formula & space group & theory & volume at 300 K from a machine-learned potential including vibrational effects [Å^3/atom] & measured \\
\hline
TiCoB3 & Cmcm, No. 63 & a learned potential, at 300 K with vibrations, on a structure that the potential relaxed and DFT didn't & 8.27 & - \\
Ag3Tl7 & P6_3mc, No. 186 & a learned potential, at 300 K with vibrations, on a structure that the potential relaxed and DFT didn't & 24.94 & - \\
Zr5CuBi3 & P6_3/mcm, No. 193 & a learned potential, at 300 K with vibrations, on a structure that the potential relaxed and DFT didn't & 21.51 & volume 22.81 Å³/atom (293 K, diffraction) \\
Cs2Mo3Sb3 & P-6m2 & a learned potential, at 300 K with vibrations, on a structure that the potential relaxed and DFT didn't & 32.08 & - \\
Pd2Cu3Cd4In & P4/mmm, No. 123 & a learned potential, at 300 K with vibrations, on a structure that the potential relaxed and DFT didn't & 16.33 & - \\
Dy3Rh2PdBi3 & P-62m, No. 189 & a learned potential, at 300 K with vibrations, on a structure that the potential relaxed and DFT didn't & 22.44 & - \\
NaHfZr2N4 & Cmmm, No. 65 & a learned potential, at 300 K with vibrations, on a structure that the potential relaxed and DFT didn't & 12.04 & - \\
Na2TbTlPb4 & P4/mmm, No. 123 & a learned potential, at 300 K with vibrations, on a structure that the potential relaxed and DFT didn't & 27.53 & - \\
BiPd2O4 & I4_1/a, No. 88 & a learned potential, at 300 K with vibrations, on a structure that the potential relaxed and DFT didn't & 12.23 & - \\
Zr3Mo2Al3B & P6_3/mcm, No. 193 & a learned potential, at 300 K with vibrations, on a structure that the potential relaxed and DFT didn't & 16.63 & - \\
Mg3Rh5Si2 & P4/mbm & a learned potential, at 300 K with vibrations, on a structure that the potential relaxed and DFT didn't & 14.80 & - \\
Zr5Ir3C & P6_3/mcm, No. 193 & a learned potential, at 300 K with vibrations, on a structure that the potential relaxed and DFT didn't & 17.28 & - \\
Zr5Si3C & P6_3/mcm, No. 193 & a learned potential, at 300 K with vibrations, on a structure that the potential relaxed and DFT didn't & 17.10 & - \\